Within r2SCAN meta-GGA, NaCdVO4 (space group Cmcm) is found to have a static permittivity of 14.1.
Bi2S6O21 (space group P-1) was studied in r2SCAN meta-GGA, where its static permittivity equals 13.4.
Within r2SCAN meta-GGA, CaPdSb2O6 (space group R3) (remark: doubtful: this method may have relaxed the cell to another structure than the given one) is found to have a static permittivity of 10.2.
Within GGA-PBEsol, ordered SrSe0.25Te0.75 (space group Cmmm) is found to have a static permittivity of 12.0.
strontium scandium gallium selenide (Sr2ScGaSe5) (space group Cmc21) was studied in r2SCAN and r2SCAN+rVV10, where its static permittivity equals 14.1.
Within r2SCAN and r2SCAN+rVV10, barium gallium tin selenide (Ba4Ga4SnSe12) (space group P-421c) is found to have a static permittivity of 11.4.
Within GGA-PBEsol, bixbyite In2O3 (space group Ia-3) (-1.5% biaxial strain in the (111) plane) (remark: doubtful) is found to have a static permittivity of 11.1.
the Ru-In compound RuIn3 (space group P42/mnm) was studied in r2SCAN meta-GGA, where its static permittivity equals 36.1.
Ba2SeH2 (space group P-3m1) was studied in r2SCAN+D4, where its static permittivity equals 9.9.
Within GGA-PBEsol, Sr2ScSbO6 (space group I4/m) (-0.8% biaxial strain in the (110) plane) is found to have a static permittivity of 21.5. In experiments on unstrained Sr2ScSbO6 (tetragonal), the static permittivity is 12.5 (at 1 MHz).
LiBC4N4 (space group P-43m) was studied in r2SCAN meta-GGA, where its static permittivity equals 2.7.
chalcopyrite-type LiPN2 was studied in r2SCAN meta-GGA, where its static permittivity equals 8.7.
Ba2ZnHfS5 (space group Cmc21) was studied in r2SCAN and r2SCAN+rVV10, where its static permittivity equals 20.7.
Within GGA-PBEsol, TlTeS (space group P1) (+2.25% biaxial strain in the (001) plane) (remark: doubtful) is found to have a static permittivity of 46.8.
Ba2H3I (space group P-3m1) was studied in DFT-LDA, where its static permittivity equals 10.6.
SrGeF6 (space group Fm-3m) (-2.4% biaxial strain in the (111) plane) was studied in GGA-PBEsol, where its static permittivity equals 4.6.
thortveitite-type Mn2P2O7 (space group C2/m) was studied in PBEsol+U, where its static permittivity equals 9.8. In the lab, it shows a static permittivity of 7.34 (powder, microwave dielectric measurement).
rubidium indium thallium selenide (RbIn2TlSe4) (space group P-6m2) (+1% biaxial strain in the (10-10) plane) was studied in GGA-PBEsol (remark: doubtful), where its static permittivity equals 21.0.
Within r2SCAN meta-GGA, magnesium nitride (MgN6) (space group Fddd) is found to have a static permittivity of 4.4.
Within r2SCANh, beryllium zinc phosphide (BeZnP4) (space group P212121) is found to have a static permittivity of 8.9.
Within r2SCAN meta-GGA, magnesium tantalum oxide (Mg2Ta2O7) (space group P-1) is found to have a static permittivity of 16.1.
Within DFT-LDA, tremolite Ca2Mg5Si8O22(OH)2 is found to have a static permittivity of 6.9. In experiments on it, the static permittivity is 7.6 (tremolite).
rubidium palladium hydride (Rb2PdH4) (space group P42/mnm) was studied in r2SCAN meta-GGA, where its static permittivity equals 5.5.
Ca2PF (space group Pmmn) was studied in r2SCAN+D4, where its static permittivity equals 12.9.
Within r2SCAN meta-GGA, Cs2Cd(SeO3)2 (space group R-3m) is found to have a static permittivity of 7.7.
strontium calcium mercury fluoride (SrCaHgF6) (space group Imm2) was studied in r2SCAN meta-GGA, where its static permittivity equals 8.4.
Ag2AlBS4 (space group I-4) (-1.5% biaxial strain in the (001) plane) was studied in r2SCAN meta-GGA, where its static permittivity equals 8.3.
Within r2SCAN meta-GGA, magnesium tantalum oxide (Mg3Ta2O8) (space group I41/a) is found to have a static permittivity of 27.1.
Within r2SCAN+rVV10 and HSE06, Ca3Cu2O4Br2 (space group I4/mmm) is found to have a static permittivity of 9.9.
Be3ZnCd2S4Se2 (space group P1) was studied in GGA-PBEsol, where its static permittivity equals 9.6.
Within r2SCAN and r2SCAN+rVV10, RhSF (space group P3m1) is found to have a static permittivity of 13.3.
Within r2SCAN meta-GGA, copper magnesium gallium sulfide (CuMg2GaS4) (space group I-42m) is found to have a static permittivity of 7.6.